Simulation summary

According to r2SCAN+rVV10, CsTlHg2Cl6 in C2/c, no. 15 has a volume per atom of 31.5 Å³ per atom.

At the r2SCAN+rVV10 level, I4/mmm Li2CN2(101) on Cmc21 Si2N2O(110) shows a work of separation per unit area of 1.83 J/m2, a shortest distance across the interface of 1.78 Å and a dipole-induced potential shift at the interface of -1.44 eV.

At the r2SCAN level, Al2(SeO3)3 in P63/m, no. 176 (at 600 K) shows a cubic anharmonic force as a percentage of the harmonic force at classical thermal displacements of 20, a Γ_4ph as a percentage of Γ_total for heat-carrying phonons of 18 and a tunnelling contribution as a percentage of thermal conductivity of 18.

According to r2SCAN, LiBaMg2AlSi3O10F2 in P1, no. 1 has a r²SCAN bandgap excluding SOC of 5.25 eV.

According to r2SCAN, ordered Ta2V3Ge0.5Si0.5 in P-3m1, no. 164 (-1% biaxial strain in the (0001) plane) has a lattice parameter a of 4.897 Å, a lattice parameter c of 8.434 Å, a crystallographic density D_x of 10.71 g/cm3, an average nearest-neighbour interatomic distance of 2.575 Å, a shortest V–neighbor distance in the first coordination shell of 2.379 Å and a longest V–X distance (X = first-shell neighbor) of 2.577 Å.

According to HSE06, TlMnO3 in C2/c, no. 15 has a calculated minimum direct band gap of 1.38 eV and a calculated electronic band gap E_g with SOC included of 1.23 eV.

At the r2SCAN level, Ba4NiAu in C2/c, no. 15 shows a DOS at the Fermi level of 0.85 per eV per atom.

According to r2SCAN+rVV10, PdTe2 in Cmc21 has a bulk modulus B of 49 GPa. As measured, PdTe2 (trigonal layered CdI2-type, P-3m1) has a bulk modulus of 59 GPa (powder, 300 K, high-pressure XRD).

According to r2SCAN, the (10-11) surface of GdZnTl in P63/mmc (ending in half a plane of Gd over Zn) has a workfunction of 3.28 eV.

At the r2SCAN with HSE06 band edges level, Co incorporated on the Lu sublattice (CoLu) in Lu2Ge2O7 in P-1, no. 2 (site 2i at 0.23 0.45 0.24) (remark: further charges may be stable) shows an E_ZPL (electron capture, initial charge 0) of 3.07 eV, a Franck–Condon shift for electron capture at charge 0 of 0.95 eV, an average vibrational quantum for electron capture by a centre of charge 0 of 73 meV, a lower limit of the Huang-Rhys parameter for electron capture at q = 0 of 13.0, a classical barrier for nonradiative electron capture in the 0 charge state of 1.19 eV and a luminescence band maximum for radiative capture of an electron by the defect with charge 0 of 2.12 eV.

At the r2SCAN+rVV10 level, LuSeI in Pmmn shows a V_zz(I) of -15.5 ×10²¹ V/m², an asymmetry parameter of the electric field gradient at I of 0.14, an absolute value of eQV_zz/h at the iodine nucleus of 259 MHz and a highest pure quadrupole resonance frequency of iodine of 77.3 MHz.

According to r2SCAN, thortveitite-type Er2Si2O7 has an electron Fröhlich coupling constant of 2.15, a binding energy of the electron polaron of 156 meV, an e⁻ polaron eff. mass of 0.77 mₑ and an average LO phonon energy of 71 meV.

According to r2SCAN, Y2CoIn in P4/mmm, no. 123 has an Y 4d contribution to N(E_F) in states per eV per Y atom of 0.49, a Co 3d contribution to N(E_F) in states per eV per Co atom of 0.26, an In 5s contribution to N(E_F) in states per eV per In atom of 0.023 and an In 5p contribution to N(E_F) in states per eV per In atom of 0.34.

At the r2SCAN level, Na2CaGeCl6 in R3, no. 146 (at 0.5 GPa) shows a static k value of 13.3.

According to PBEsol, TaNbO5 in P4/nmm, no. 129 has a modulus of rigidity (Hill average) of 47.47 GPa, a Hill Young's modulus E_H of 125.7 GPa, a second-order elastic constant C11 of 209.2 GPa, a second-order elastic constant C12 of 102.7 GPa and a second-order elastic constant C13 of 70.72 GPa.

At the r2SCAN+rVV10 level, non-crystalline ZrO2-TiO2-Nb2O5 (41.3 mol% TiO2 and 5.8 mol% Nb2O5, balance ZrO2) (remark: a learned potential made the glass) shows a harmonic specific heat at 100 K of 0.194 kJ/(kg K), a harmonic specific heat at 150 K of 0.312 kJ/(kg K), a harmonic specific heat at 200 K of 0.405 kJ/(kg K), a harmonic specific heat at 250 K of 0.474 kJ/(kg K), a harmonic specific heat at 300 K of 0.525 kJ/(kg K) and a harmonic specific heat at 400 K of 0.590 kJ/(kg K).

At the r2SCAN level, ordered Sr0.25Ca0.75F2 in Pm-3m, no. 221 shows a 1D u_rms(Sr) at 298 K of 0.077 Å, a 1D u_rms(Ca) at 298 K of 0.082 Å and a 1D u_rms(F) at 298 K of 0.097 Å.

According to r2SCAN+rVV10, ordered Mg0.5Cd0.5Te in Pm, no. 6 (at 300 K) has a phonon frequency at 50% of cumulative κ_lat (grain size 100 nm) of 29 cm^-1 and a phonon frequency at 90% of cumulative κ_lat (grain size 100 nm) of 69 cm^-1.

At the r2SCAN level, orthorhombic GdF3 shows a vib. free energy (50 K) of 47 meV atom⁻¹, a vib. free energy (100 K) of 45 meV atom⁻¹, a vib. free energy (200 K) of 33 meV atom⁻¹, a vib. free energy (298 K) of 12 meV atom⁻¹, a vib. free energy (600 K) of -92 meV atom⁻¹ and a vib. free energy (1000 K) of -289 meV atom⁻¹.

At the r2SCAN level, CrFePt6 in P4/mmm, no. 123 shows an electronic DOS in a window of about ±0.2 eV centered on the Fermi energy of 0.954 states/eV per atom, a spin polarization around the Fermi energy of 43.92 % and a largest on-site spin moment of 3.674 μ_B.

According to HSE06, FrGeH3 in Pmn21, no. 31 has a calculated band gap E_g of 2.61 eV.

At the r2SCAN level, PtSbPo in P213, no. 198 shows a bulk modulus B of 97 GPa.

At the r2SCAN+D3(BJ) level, GaAl2P3 in Cc, no. 9 shows a directionally averaged hole effective mass (harmonic mean) of 0.322 mₑ.

At the r2SCAN level, LuBi2O4I in P4/mmm, no. 123 shows a formation energy from the elements of -2.06 eV/atom.

At the r2SCAN+rVV10 level, cubic Na3Sb shows an electron effective mass of 0.24 mₑ.

At the r2SCAN level, YRh2In in Fm-3m, no. 225 shows a volume per atom of 18.0 Å³ per atom.

According to r2SCAN+rVV10, Sn3Sb4 in P-43m has an electron DOS effective mass of 0.41 mₑ, a N_C (300 K) of 6.6e+18 cm⁻³, a gap to the next-higher conduction band of 0.00 eV, a hole effective mass of 0.34 mₑ, a density-of-states mass m_d* for holes of 2.1 mₑ and an effective DOS N_v (T = 300 K) of 7.6e+19 cm⁻³.

According to PBEsol+DMFT, Co3Si in P63/mmc (+2% uniaxial strain along [0001]) has a maximum PM-phase persistent d-shell moment of 0.288 μ_B, a maximum equal-time d-shell moment of 1.441 μ_B and an effective mass enhancement of 1.572.

At the r2SCAN level, V2Ni3Ga in Cmmm, no. 65 shows an absolute value of eQV_zz/h at the gallium nucleus of 16.1 MHz and a highest pure quadrupole resonance frequency of gallium of 8.15 MHz.

At the r2SCAN+rVV10 level, NaHgReO4 in Cmcm, no. 63 shows a shortest Re–O bond length of 1.72 Å, a shortest Na–O bond length of 2.29 Å and a shortest Hg–O bond length of 3.12 Å.

At the r2SCAN+rVV10 level, CaPu2I6 in C2/m, no. 12 shows a per-atom electron population of the occupied Pu(6d) states of 1.8, a per-atom electron population of the occupied Pu(5f) states of 5.8, a centroid of the occupied Pu 5f PDOS (E_F = 0) of -0.77 eV, a per-atom electron population of the occupied I(5p) states of 5.3 and a centroid of the occupied I 5p PDOS (E_F = 0) of -4.59 eV.

At the r2SCAN+rVV10 with HSE06 band edges level, cubic HfPdSn(100) grown on tetragonal ZrSiO4(100) shows a VBO (HfPdSn − ZrSiO4) of 4.65 eV and a CBO (HfPdSn − ZrSiO4) of -1.26 eV.